| Crystal | Symmetry | Method | Energy above hull [meV/atom] | Cohesive energy [eV/atom] | States at Fermi level [per eV per atom] | Unenhanced Sommerfeld coefficient [mJ/(mol K²)] | Density [g/cm³] | Formation energy with spin-orbit coupling [eV/atom] | experimental value |
|---|---|---|---|---|---|---|---|---|---|
| TaPdZn2 | P4/mmm | r²SCAN | 112 | 4.01 | 0.37 | 3.48 | 11.69 | -0.255 | - |
| Mg4NbPt5 | P4/mmm | r²SCAN | 13 | 5.03 | 0.34 | 7.9 | 12.4 | -0.827 | - |
| Y2Ir3Ge | P63/mmc | r²SCAN | 56 | 6.47 | 0.60 | 8.52 | 12.87 | -0.879 | - |
| uranium oxide telluride (UOTe) | P4/nmm | r²SCAN | 0.0 | 5.93 | 0.23 | 1.62 | 10.19 | -2.410 | Sommerfeld coefficient 6 mJ/(mol K²) (roughly, at a low temperature, from the heat capacity, on a single crystal), density 10.55 g/cm³ (tetragonal) |